Computed values

[r2SCAN+rVV10] Cu3PSe4 (Pmn21): magnetic moment = 0.00 μB/atom
[PBEsol with the coupling to phonons] lanthanum platinum silicide (LaPtSi) (P-6m2): Sommerfeld coefficient γ = 12.44 mJ/(mol K²)
[HSE06] Li-V-Ir-In compound LiVIrIn (F-43m): calculated band gap = 0.97 eV
[PBEsol] vanadium cadmium phosphide (V2CdP2) (P4mm), at a pressure of 10 GPa: lattice constant a = 3.583 Å, lattice constant c = 6.269 Å, density = 5.700 g/cm³, mean distance to the nearest neighbour = 2.361 Å, mean distance from the V site to its 4 nearest neighbours = 2.365 Å
[CHGNet 0.3.0 (machine-learned potential)] rock-salt tantalum carbide (Fm-3m), at a pressure of 8 GPa: volume = 10.9 Å³/atom [experiment: TaC (Fm-3m) at ambient pressure: volume 11.04 Å³/atom (diffraction)]
[r2SCAN+SOC] Ti-Ta-Mo compound TiTaMo2 (Fm-3m): volume = 16.2 Å³/atom
[PBEsol] Cd-Al compound CdAl4 (R-3m), (10-11) surface plane, 10.0 Å thick film: surface energy = 0.88 J/m2
[r2SCAN] potarite (PdHg), (110) surface plane, 12.7 Å thick film: work function = 4.45 eV